Calculated properties

| Formula | Space group | Method | Result | measured |
|---|---|---|---|---|
| Mg₃Pt₂Zn | Pnma | r²SCAN | plasma frequency 4.95 eV; rms Fermi velocity 7.34 ×10⁵ m/s; resistivity times mean free path 15.5 ×10⁻¹⁶ Ω m²; lowest plasma frequency 4.18 eV; highest plasma frequency 6.06 eV; resistivity times mean free path along best axis 10.9 ×10⁻¹⁶ Ω m² | - |
| Pd₆AuZn | P4/mmm | r²SCAN | plasma frequency 5.82 eV; rms Fermi velocity 4.27 ×10⁵ m/s; resistivity times mean free path 7.74 ×10⁻¹⁶ Ω m²; lowest plasma frequency 5.75 eV; highest plasma frequency 5.86 eV; resistivity times mean free path along best axis 7.68 ×10⁻¹⁶ Ω m² | - |
| Y₅Sn₂Si₂ | Cmce | r²SCAN | plasma frequency 2.32 eV; rms Fermi velocity 3.80 ×10⁵ m/s; resistivity times mean free path 36.1 ×10⁻¹⁶ Ω m²; lowest plasma frequency 1.48 eV; highest plasma frequency 2.80 eV; resistivity times mean free path along best axis 25.8 ×10⁻¹⁶ Ω m² | - |
| BaRh₂Al₉ | P6/mmm | r²SCAN | plasma frequency 3.43 eV; rms Fermi velocity 8.36 ×10⁵ m/s; resistivity times mean free path 35.6 ×10⁻¹⁶ Ω m²; lowest plasma frequency 2.93 eV; highest plasma frequency 4.25 eV; resistivity times mean free path along best axis 25.1 ×10⁻¹⁶ Ω m² | - |
| CaMg14Bi | Amm2 | r²SCAN | plasma frequency 4.24 eV; rms Fermi velocity 6.44 ×10⁵ m/s; resistivity times mean free path 19.0 ×10⁻¹⁶ Ω m²; lowest plasma frequency 3.78 eV; highest plasma frequency 4.48 eV; resistivity times mean free path along best axis 17.2 ×10⁻¹⁶ Ω m² | - |
| 6R-TaSe₂ | R3m | r2SCAN+rVV10 | plasma frequency 3.28 eV; rms Fermi velocity 4.28 ×10⁵ m/s; resistivity times mean free path 20.8 ×10⁻¹⁶ Ω m²; lowest plasma frequency 1.11 eV; highest plasma frequency 3.94 eV; resistivity times mean free path along best axis 14.5 ×10⁻¹⁶ Ω m² | TaSe2 (P63/mmc): plasma energy = 0.746 eV (along c, from the spectral weight below 2,000 cm⁻¹, by infrared reflectivity, on a single crystal) |
| Ti₃Ga₂N | P4₁32 | r²SCAN | plasma frequency 2.33 eV; rms Fermi velocity 2.05 ×10⁵ m/s; resistivity times mean free path 21.6 ×10⁻¹⁶ Ω m² | - |
| Ca₃Al₄Si₂ | C2/m | r²SCAN | plasma frequency 3.00 eV; rms Fermi velocity 5.08 ×10⁵ m/s; resistivity times mean free path 29.4 ×10⁻¹⁶ Ω m²; lowest plasma frequency 2.70 eV; highest plasma frequency 3.33 eV; resistivity times mean free path along best axis 23.5 ×10⁻¹⁶ Ω m² | - |
| LiIrGa2 | Fm-3m | r²SCAN | plasma frequency 7.59 eV; rms Fermi velocity 9.19 ×10⁵ m/s; resistivity times mean free path 8.23 ×10⁻¹⁶ Ω m² | - |
| FeRh₂Cu₂ | R3̄m | r²SCAN | plasma frequency 4.78 eV; rms Fermi velocity 4.39 ×10⁵ m/s; resistivity times mean free path 11.2 ×10⁻¹⁶ Ω m²; lowest plasma frequency 4.75 eV; highest plasma frequency 4.86 eV; resistivity times mean free path along best axis 9.85 ×10⁻¹⁶ Ω m² | - |
| Sc₅RhAu₄ | P4/mmm | r²SCAN | plasma frequency 5.32 eV; rms Fermi velocity 5.84 ×10⁵ m/s; resistivity times mean free path 10.5 ×10⁻¹⁶ Ω m²; lowest plasma frequency 4.68 eV; highest plasma frequency 5.62 eV; resistivity times mean free path along best axis 9.53 ×10⁻¹⁶ Ω m² | - |
| CaPt₂SnSi | P4/nmm | r²SCAN | plasma frequency 4.99 eV; rms Fermi velocity 6.84 ×10⁵ m/s; resistivity times mean free path 13.9 ×10⁻¹⁶ Ω m²; lowest plasma frequency 3.10 eV; highest plasma frequency 5.70 eV; resistivity times mean free path along best axis 10.5 ×10⁻¹⁶ Ω m² | - |
| CaCuAl₃ | I4mm | r²SCAN | plasma frequency 5.90 eV; rms Fermi velocity 8.58 ×10⁵ m/s; resistivity times mean free path 12.4 ×10⁻¹⁶ Ω m²; lowest plasma frequency 5.86 eV; highest plasma frequency 5.96 eV; resistivity times mean free path along best axis 12.4 ×10⁻¹⁶ Ω m² | - |
| Mg₃MoPd₁₂ | P4/mmm | r²SCAN | plasma frequency 3.31 eV; rms Fermi velocity 3.03 ×10⁵ m/s; resistivity times mean free path 16.6 ×10⁻¹⁶ Ω m²; lowest plasma frequency 2.33 eV; highest plasma frequency 3.71 eV; resistivity times mean free path along best axis 13.9 ×10⁻¹⁶ Ω m² | - |
| VMoRhIr | Pmmm | r²SCAN | plasma frequency 7.24 eV; rms Fermi velocity 6.01 ×10⁵ m/s; resistivity times mean free path 6.05 ×10⁻¹⁶ Ω m²; lowest plasma frequency 7.17 eV; highest plasma frequency 7.35 eV; resistivity times mean free path along best axis 5.63 ×10⁻¹⁶ Ω m² | - |
| Sc2ZrSnC | P4/mmm | r²SCAN | plasma frequency 3.57 eV; rms Fermi velocity 4.18 ×10⁵ m/s; resistivity times mean free path 16.6 ×10⁻¹⁶ Ω m²; lowest plasma frequency 3.40 eV; highest plasma frequency 3.89 eV; resistivity times mean free path along best axis 14.4 ×10⁻¹⁶ Ω m² | - |